Computed values

Ca2Bi2O5 [P21/c] by r2SCAN (remark: has imaginary modes; without LO-TO splitting) => highest zone-center phonon frequency 609 cm-1
ZnO [No. 156] by PET-OMat-S (machine-learned potential) (remark: without LO-TO splitting) => highest zone-center phonon frequency 520 cm-1; vs measured: ZnO (P63mc): highest zone-centre phonon = 551.7 cm⁻¹ (single crystal, 10 K, inelastic neutron scattering)
Ba2LaRuO6 [No. 2], biaxial ε∥ = -0.5%, (100) plane by HSE06 (remark: not the ground state; without LO-TO splitting) => highest zone-center phonon frequency 764 cm-1
ScRhPt2 [No. 123], uniaxial [100] strain of +2% by PBEsol (remark: without LO-TO splitting) => highest zone-center phonon frequency 245 cm-1
Co2CuNi2Al5 [Amm2] by PET-OMat-S (machine-learned potential) (remark: without LO-TO splitting) => highest zone-center phonon frequency 357 cm-1
CrFeB2 [No. 38] by r2SCAN (remark: without LO-TO splitting) => highest zone-center phonon frequency 776 cm-1
Ti2Rh2Co3Ni [No. 69] by r2SCAN (remark: without LO-TO splitting) => highest zone-center phonon frequency 291 cm-1
CrB-type TaB by PET-OMAD-S (machine-learned potential) (remark: without LO-TO splitting) => highest zone-center phonon frequency 604 cm-1
Ba6Ru2ON6 [No. 148] by PBEsol+U (remark: without LO-TO splitting) => highest zone-center phonon frequency 752 cm-1
VW2Ge3Si3 [No. 107] by MACE-MPA-0 (machine-learned potential) (remark: without LO-TO splitting) => highest zone-center phonon frequency 358 cm-1
TaAsO4 [No. 2] by r2SCAN (remark: without LO-TO splitting) => highest zone-center phonon frequency 952 cm-1
wurtzite MnO by r2SCAN+U (remark: without LO-TO splitting) => highest zone-center phonon frequency 493 cm-1; vs measured: MnO (antiferromagnetic, rhombohedrally distorted rocksalt, Fm-3m): highest zone-centre phonon = 292 cm⁻¹ (single crystal, 5 K, far-infrared reflectivity)
Ga3BNSb3 [No. 38] by vdW-DF2 (remark: without LO-TO splitting) => highest zone-center phonon frequency 538 cm-1
BaScSiF [No. 129] by HISS (remark: without LO-TO splitting) => highest zone-center phonon frequency 329 cm-1
Sm2O2S [No. 164] by r2SCAN (remark: without LO-TO splitting) => highest zone-center phonon frequency 446 cm-1
ordered ZnS0.8Te0.2 [No. 119] by Stillinger-Weber (force field) (remark: without LO-TO splitting) => highest zone-center phonon frequency 457 cm-1
NiPtAg2O4 [No. 10], uniaxial [010] strain of +1.5% by PBEsol (remark: without LO-TO splitting) => highest zone-center phonon frequency 665 cm-1
DyCo2Si2 [I4/mmm] by r2SCAN (remark: without LO-TO splitting) => highest zone-center phonon frequency 416 cm-1
Sr5As2OS [No. 123] by r2SCAN+rVV10 (remark: without LO-TO splitting) => highest zone-center phonon frequency 407 cm-1
VCr2C [No. 63] by r2SCAN (remark: without LO-TO splitting) => highest zone-center phonon frequency 628 cm-1
K3Fe2Se4 [Pnma] by r2SCAN+rVV10 (remark: without LO-TO splitting) => highest zone-center phonon frequency 288 cm-1
Na2Gd3VW4O20 [No. 82] by r2SCAN (remark: without LO-TO splitting) => highest zone-center phonon frequency 937 cm-1
ZrNb6C2N5 [No. 44] by SevenNet-0 (machine-learned potential) (remark: without LO-TO splitting) => highest zone-center phonon frequency 552 cm-1
MnPtNi4 [No. 65], uniaxial [100] strain of +1.5% by SevenNet-l3i5 (machine-learned potential) (remark: without LO-TO splitting) => highest zone-center phonon frequency 241 cm-1
AuSn2 [No. 58], biaxial ε∥ = +4.5%, (010) plane by BEEF-vdW (remark: doubtful: it relaxed to a cell whose proportions differ from the given one's by over 8%; without LO-TO splitting) => highest zone-center phonon frequency 135 cm-1
ordered Cs2S0.5Te0.5 [No. 166] by PET-OMat-S (machine-learned potential) (remark: without LO-TO splitting) => highest zone-center phonon frequency 134 cm-1
HgO2 [Pa-3], at 15 GPa by HSE06 (remark: without LO-TO splitting) => highest zone-center phonon frequency 980 cm-1
Fr2CuAgTiSe4 [No. 21] by HISS+SOC (remark: without LO-TO splitting) => highest zone-center phonon frequency 346 cm-1
Hf4AuHgC2 [No. 187] by MACE-MPA-0 (machine-learned potential) (remark: without LO-TO splitting) => highest zone-center phonon frequency 417 cm-1
K3Ta3Si2O13 [No. 189] by r2SCAN (remark: without LO-TO splitting) => highest zone-center phonon frequency 1077 cm-1
Mg2H2O3 [No. 164], ε = -3% along [11-20], all other strain components zero by r2SCAN+D3(BJ) (remark: without LO-TO splitting) => highest zone-center phonon frequency 3899 cm-1
Ba4AsSe2I [No. 10] by PBEsol (remark: without LO-TO splitting) => highest zone-center phonon frequency 139 cm-1